orthorhombic Ca1 Si1 Sr1 (space group Pnma, No. 62) by a fit to the RPA's screening (on r2SCAN's bands) → inverse screening length μ 1.14 Å⁻¹
trigonal Al1 As1 In2 Se3 (space group P3m1, No. 156) by a calculation of effective masses (r2SCAN on HSE06+D3's structure, without spin-orbit coupling) (remark: or more) → effective hole mass mh* along the direction of largest mass 50 mₑ
monoclinic I1 N1 Na2 O3 (space group P2/c, No. 13) by r2SCAN → E_f -1.11 eV atom⁻¹
rhombohedral Ir3 Te8 (space group R-3, No. 148) by r2SCAN+rVV10 → cell volume per atom 24.5 Å³ per atom
hcp Cd, pressurized to 1 GPa by PBEsol → calculated band-gap energy 0.00 eV [experiment: Cd (P63/mmc) at ambient pressure: band gap 0 eV (a metal, no gap)]
AgSbSe2 (space group C2/c) by r2SCAN → cell volume per atom 26.7 Å³ per atom
α-quartz SiO2 (space group P3121), +0.5% biaxial strain in the (0001) plane by Tersoff (force field) → cell volume per atom 13.8 Å³ per atom [experiment: unstrained SiO2 (P3221): volume 12.54 Å³/atom (diffraction)]
ε-ZrH2 (space group I4/mmm, No. 139), pressurized to 8 GPa by r2SCAN → cell volume per atom 8.7 Å³ per atom [experiment: ZrH2 (I4/mmm) at ambient pressure: volume 9.13 Å³/atom (diffraction)]
hexagonal B4 Ni6 Y1 (space group P-6m2, No. 187) by r2SCAN → D_calc 7.52 g cm⁻³, signed distance to the hull of all other phases (positive above) 115 meV/atom, crystal binding energy relative to isolated atoms 5.51 eV atom⁻¹, Fermi-level density of states 0.55 per eV per atom
hexagonal I2 Pb1 (space group P-62m, No. 189) by r2SCAN+rVV10 → total magnetic moment per atom 0.00 μB per atom
tetragonal Ga9 Gd2 Os2 Ru3 (space group I4mm, No. 107) by r2SCAN → largest atomic magnetic moment 7.06 μB, volume magnetization μ0M 0.00 T, absolute value of the spin polarization at EF 0.0 %, magnetic energy difference ΔE = E_other − EFM (lowest-energy other order) -10 meV per magnetic atom
tetragonal Ge2 Rh2 Th1 (1 0 3) (space group I4/mmm, No. 139) by r2SCAN (remark: on (103), nearest to Rh) → Ea(H2(g) dissociative adsorption, r2SCAN) 0.18 eV, ΔE‡_diss(H2*, r²SCAN) 0.34 eV, r2SCAN transition-state energy for H2 dissociation 0.18 eV, final-state energy for H2 dissociation onto adjacent sites (r2SCAN) 0.13 eV
orthorhombic Cu2 S6 Ta3 (space group Cmcm, No. 63) by optB86b-vdW → D_calc 7.53 g cm⁻³, signed distance to the hull of all other phases (positive above) 14 meV/atom, Fermi-level density of states 0.28 per eV per atom
cubic Hf1 N1 (space group Fm-3m, No. 225), with the lattice vectors of HfC by PBEsol → mean free path of electrons at 300 K 4.500 nm
L-SbOF by r2SCAN+rVV10 → cell volume per atom 16.5 Å³ per atom [experiment: volume 16.62 Å³/atom (diffraction)]
Li2USe2 (space group I4/mmm) by PBE → E_f -0.96 eV atom⁻¹